Zr2Mo3Mn in R-3m by DFT-r2SCAN → formation energy from the elements -0.12 eV atom⁻¹
Ca3Au8Sn in R3m by DFT-r2SCAN → formation energy from the elements -0.54 eV atom⁻¹
2H-tungsten(IV) selenide by r²SCAN+D4 → formation energy from the elements -0.62 eV atom⁻¹; vs experiment: formation enthalpy = -190 kJ/mol, or -0.64 eV per atom (at 298 K)
Pd4Cu3Sb in Pmma by DFT-r2SCAN → formation energy from the elements -0.24 eV atom⁻¹